DFT results

Task: estimate the HSEsol result for Cs3Er5P6S24 [Cc].
Answer: V/N 27.1 Å³ per atom

Q: What does PET-OMat-S (machine-learned potential) give for RhCu2 [C2/m]?
A: The V/N is 12.7 Å³ per atom.

Task: estimate the r2SCAN+rVV10 result for TlCu2AsBr6 [R-3].
Answer: V/N 29.8 Å³ per atom

Q: What does DFT (r2SCAN) give for a random alloy of Co0.25Mn0.75Si [P213]?
A: The V/N is 11.5 Å³ per atom.

Q: What does WC give for CsLiWO4 [I-4]?
A: The V/N is 21.9 Å³ per atom.

Q: What does r2SCAN+rVV10 give for K2Cu2PdCl6 [C2/m]?
A: The V/N is 23.6 Å³ per atom.

Task: estimate the DFT (LDA) result for Mg4Sc5Ni [P4/mmm] (+1% uniaxial strain along [001]).
Answer: V/N 20.5 Å³ per atom

Task: estimate the DFT (r2SCAN) result for Ni4AuGa3 [P4/mmm].
Answer: V/N 12.4 Å³ per atom

Task: estimate the r2SCAN+SOC result for TaWB [Cmcm].
Answer: V/N 12.8 Å³ per atom

Q: What does hybrid DFT (HSE06) give for chromium phosphide [P63/mmc]?
A: The V/N is 11.8 Å³ per atom.
In the lab, CrP (Pnma) shows a volume of 12.47 Å³/atom (diffraction).

Task: estimate the DFT (r2SCAN) result for W5RuNi2 [P-4m2].
Answer: V/N 14.3 Å³ per atom

Task: estimate the DFT (r2SCAN) result for Cs2PbF4 [I4/mmm].
Answer: V/N 24.8 Å³ per atom

Task: estimate the r2SCAN+U result for Ac2AlVO6 [C2/m].
Answer: V/N 12.1 Å³ per atom

Q: What does r2SCAN+rVV10 give for Cs2H2F [C2/m]?
A: The V/N is 25.7 Å³ per atom.

Task: estimate the PET-OMAD-S (machine-learned potential) result for WRu3 [Imm2].
Answer: V/N 13.9 Å³ per atom

Q: What does DFT (r2SCAN) give for Sr2Co2P2N [C2/m]?
A: The V/N is 17.4 Å³ per atom.

Task: estimate the DFT (PBEsol) result for BeZnS2 [R3m] ((0001) biaxial strain, ε = +1.6%).
Answer: V/N 17.0 Å³ per atom

Q: What does MACE-MPA-0 (machine-learned potential) give for BaGa2GeO6 [R3] (R3 order with 67% unlike pairs)?
A: The V/N is 14.6 Å³ per atom.

Q: What does SevenNet-l3i5 (machine-learned potential) give for monoclinic Nb12O29 ((100) biaxial strain, ε = +0.8%)?
A: The V/N is 14.8 Å³ per atom.
Experiment gives unstrained Nb12O29 (C2/m) a volume of 13.96 Å³/atom (diffraction).

Q: What does DFT (r2SCAN) give for LaAu7Zn5 [Imm2]?
A: The V/N is 17.5 Å³ per atom.

Task: estimate the DFT (r2SCAN) result for BaIn2Sn2Sb2 [R-3m].
Answer: V/N 35.8 Å³ per atom

Q: What does DFT (PBEsol) give for Ba2SrP2O6 [C2/m]?
A: The V/N is 15.5 Å³ per atom.

Task: estimate the r2SCAN+U result for GaGeMoO6 [P42nm].
Answer: V/N 10.1 Å³ per atom

Task: estimate the DFT (PBEsol) result for In3GaAlP5 [Cm] (external pressure of 2 GPa).
Answer: V/N 22.6 Å³ per atom

Q: What does DFT (r2SCAN) give for SrAuIn2Ge [I4mm] (+1% strain applied along the [110] axis)?
A: The V/N is 24.7 Å³ per atom.

Q: What does DFT (r2SCAN) give for NiPd3Zn [C2/m]?
A: The V/N is 13.8 Å³ per atom.

Q: What does DFT (r2SCAN) give for Sc2ZrIr [Cmcm]?
A: The V/N is 21.2 Å³ per atom.

Q: What does HISS give for MgBiO3 [R-3]?
A: The V/N is 13.1 Å³ per atom.

Q: What does PBEsol+D3 give for Zn3In2Se6 [R3]?
A: The V/N is 24.0 Å³ per atom.

Task: estimate the DFT (PBEsol) result for MgZn3Hg2Te6 [C2] ((001) biaxial strain, ε = +0.8%).
Answer: V/N 31.1 Å³ per atom

Task: estimate the SevenNet-l3i5 (machine-learned potential) result for MgCu2Ga [P4/mmm] (remark: doubtful: it relaxed to a cell whose proportions differ from the given one's by over 8%).
Answer: V/N 14.2 Å³ per atom

Q: What does DFT (r2SCAN) give for PdAu6Ga [I4/mmm]?
A: The V/N is 16.9 Å³ per atom.